First-principles data

With r2SCAN meta-GGA, we obtain for FeCo3 (Fm-3m) a volume dependence of the magnetic moment, ∂ln m/∂ln V of 0.43 and a bulk modulus −V(∂P/∂V) of 201 GPa.

Calculations on Sc₅Zr₄Zn (P4/mmm, tetragonal) with r2SCAN meta-GGA yield a volume dependence of the magnetic moment, ∂ln m/∂ln V of 4.83 and a bulk modulus −V(∂P/∂V) of 72.0 GPa.

Calculations on Ca₃Fe₂W₂O₁₂ (Pm, monoclinic) with r²SCAN+U yield a volume dependence of the magnetic moment, ∂ln m/∂ln V of 0.05 and a bulk modulus −V(∂P/∂V) of 165 GPa.

With r2SCAN meta-GGA, we obtain for Nb₂Ru₃In (P4/mmm, tetragonal) a volume dependence of the magnetic moment, ∂ln m/∂ln V of 4.92 and a bulk modulus −V(∂P/∂V) of 214 GPa.

Calculations on TaMnPt6 (P4/mmm) with r2SCAN meta-GGA yield a volume dependence of the magnetic moment, ∂ln m/∂ln V of 0.27 and a bulk modulus −V(∂P/∂V) of 252 GPa.

Calculations on La₆C₂O₂N (C2/m, monoclinic) with r2SCAN meta-GGA yield a volume dependence of the magnetic moment, ∂ln m/∂ln V of 0.77 and a bulk modulus −V(∂P/∂V) of 85.0 GPa.

Calculations on Pd₅Cu (Cmmm, orthorhombic) with r2SCAN meta-GGA yield a volume dependence of the magnetic moment, ∂ln m/∂ln V of 11.5 and a bulk modulus −V(∂P/∂V) of 179 GPa.

With r2SCAN meta-GGA, we obtain for WMn₂B (Cmcm, orthorhombic) a volume dependence of the magnetic moment, ∂ln m/∂ln V of 2.28 and a bulk modulus −V(∂P/∂V) of 252 GPa.

With r2SCAN meta-GGA, we obtain for CeZnSbO (P4/nmm, tetragonal) a volume dependence of the magnetic moment, ∂ln m/∂ln V of 0.21 and a bulk modulus −V(∂P/∂V) of 62.7 GPa.

Calculations on Fe5Al3B2 (P4/mbm) with r2SCAN meta-GGA yield a volume dependence of the magnetic moment, ∂ln m/∂ln V of 1.89 and a bulk modulus −V(∂P/∂V) of 154 GPa.

With r2SCAN meta-GGA, we obtain for Zr₂Mn₃Al (P6₃/mmc, hexagonal) a volume dependence of the magnetic moment, ∂ln m/∂ln V of 1.21 and a bulk modulus −V(∂P/∂V) of 88.3 GPa.

With r2SCAN meta-GGA, we obtain for Ni₇Si (Fm3̄m, cubic) a volume dependence of the magnetic moment, ∂ln m/∂ln V of 1.24 and a bulk modulus −V(∂P/∂V) of 223 GPa.

With r²SCAN+rVV10, we obtain for V₃Se₄S₂ (P6̄m2, hexagonal) a volume dependence of the magnetic moment, ∂ln m/∂ln V of 0.39 and a bulk modulus −V(∂P/∂V) of 32.2 GPa.

Calculations on Sc₃NbO (Pm3̄m, cubic) with r2SCAN meta-GGA yield a volume dependence of the magnetic moment, ∂ln m/∂ln V of 4.71 and a bulk modulus −V(∂P/∂V) of 105 GPa.

With r2SCAN meta-GGA, we obtain for Sc2CoNi3 (R-3m) a volume dependence of the magnetic moment, ∂ln m/∂ln V of 2.65.

Calculations on Fe₃Co (R3̄m, rhombohedral) with r2SCAN meta-GGA yield a volume dependence of the magnetic moment, ∂ln m/∂ln V of 0.49 and a bulk modulus −V(∂P/∂V) of 190 GPa.

Calculations on Co₂Rh₃Pt₄ (C2/m, monoclinic) with r2SCAN meta-GGA yield a volume dependence of the magnetic moment, ∂ln m/∂ln V of 1.29 and a bulk modulus −V(∂P/∂V) of 233 GPa.

Calculations on AgCrTeF₂ (P4/mmm, tetragonal) with r2SCAN meta-GGA yield a volume dependence of the magnetic moment, ∂ln m/∂ln V of 0.33 and a bulk modulus −V(∂P/∂V) of 61.6 GPa.

With r2SCAN meta-GGA, we obtain for ZnCr₄Se₈ (F4̄3m, cubic) a volume dependence of the magnetic moment, ∂ln m/∂ln V of 0.61 and a bulk modulus −V(∂P/∂V) of 57.3 GPa.

Calculations on Mn₄GaAlC₂ (P6̄m2, hexagonal) with r2SCAN meta-GGA yield a volume dependence of the magnetic moment, ∂ln m/∂ln V of 0.70 and a bulk modulus −V(∂P/∂V) of 165 GPa.

With r2SCAN meta-GGA, we obtain for La₃Rh (Cmcm, orthorhombic) a volume dependence of the magnetic moment, ∂ln m/∂ln V of 3.10 and a bulk modulus −V(∂P/∂V) of 26.8 GPa.

With r2SCAN meta-GGA, we obtain for TaWO₆ (Fm3̄m, cubic) a volume dependence of the magnetic moment, ∂ln m/∂ln V of 0.58 and a bulk modulus −V(∂P/∂V) of 228 GPa.

With r2SCAN meta-GGA, we obtain for MnCo2ZnC (P4/mmm) a volume dependence of the magnetic moment, ∂ln m/∂ln V of 1.14.

Experiment gives BaFe4Sb12 (Im-3) a bulk modulus of 99 GPa (filled skutterudite, 300 K, high-pressure synchrotron powder XRD). With r2SCAN meta-GGA, we obtain for skutterudite BaFe₄Sb₁₂ a volume dependence of the magnetic moment, ∂ln m/∂ln V of 4.29 and a bulk modulus −V(∂P/∂V) of 69.6 GPa.

Calculations on La₂Co₃NiP₄ (P4̄m2, tetragonal) with r2SCAN meta-GGA yield a volume dependence of the magnetic moment, ∂ln m/∂ln V of 1.39 and a bulk modulus −V(∂P/∂V) of 143 GPa.

Calculations on ErMn₆Ge₆ (P6/mmm, hexagonal) with r2SCAN meta-GGA (remark: 4f moments left out) yield a volume dependence of the magnetic moment, ∂ln m/∂ln V of 1.01 and a bulk modulus −V(∂P/∂V) of 135 GPa.

Calculations on MnRh5Pd2 (I4/mmm) with r2SCAN meta-GGA yield a volume dependence of the magnetic moment, ∂ln m/∂ln V of 0.92 and a bulk modulus −V(∂P/∂V) of 223 GPa.

Calculations on Nd₂ScSi₂ (P4/mbm, tetragonal) with r2SCAN meta-GGA (remark: 4f moments left out) yield a volume dependence of the magnetic moment, ∂ln m/∂ln V of 2.74 and a bulk modulus −V(∂P/∂V) of 78.6 GPa.

With r²SCAN+U, we obtain for Ag₃Ni₃PtO₈ (C2/m, monoclinic) a volume dependence of the magnetic moment, ∂ln m/∂ln V of 1.15 and a bulk modulus −V(∂P/∂V) of 115 GPa.

With r²SCAN+U, we obtain for NiPdAu₂O₄ (C2/m, monoclinic) a volume dependence of the magnetic moment, ∂ln m/∂ln V of 0.02 and a bulk modulus −V(∂P/∂V) of 152 GPa.

With r2SCAN meta-GGA, we obtain for RuRh₄Pt₅ (P4/mmm, tetragonal) a volume dependence of the magnetic moment, ∂ln m/∂ln V of 20.4 and a bulk modulus −V(∂P/∂V) of 261 GPa.

Calculations on Nb₂Cr₄Si₅ (Ibam, orthorhombic) with r2SCAN meta-GGA yield a volume dependence of the magnetic moment, ∂ln m/∂ln V of 5.51 and a bulk modulus −V(∂P/∂V) of 164 GPa.